## RbNaGe2H6 in Pm
PET-OMat-S (machine-learned potential) results
remark: doubtful: it relaxed to a cell whose proportions differ from the given one's by over 8%
shear modulus (Hill average): 4.77 GPa
Young's modulus (Hill average): 12.08 GPa
Poisson's ratio (Hill average): 0.267
longitudinal speed of sound in a polycrystal: 2.563 km/s
transverse speed of sound in a polycrystal: 1.446 km/s
elastic Debye temperature: 179.7 K

## ordered Hg0.25Cd0.75Te in P-43m, Hg 4f core level, reference: mercury, in space group 166
r2SCAN results
binding energy from the valence band top: 99.72 eV
binding energy shift: -0.18 eV
initial state part of the shift: -0.69 eV
screening part of the shift: 0.51 eV

## TlSe-type TlInSe2
HSE06 results
calculated band gap: 1.21 eV
expt.: band gap 1.12 eV (thermal gap from electrical transport)

## orpiment (As2S3) in P21/c, S self-interstitial (S_i)
r2SCAN+rVV10 with HSE06 band edges results
zero phonon line (electron capture at charge +2): 2.03 eV
relaxation energy (electron capture at charge +2): 0.95 eV
emission peak if radiative (electron capture at charge +2): 1.09 eV
emission width at 300 K (electron capture at charge +2): 0.53 eV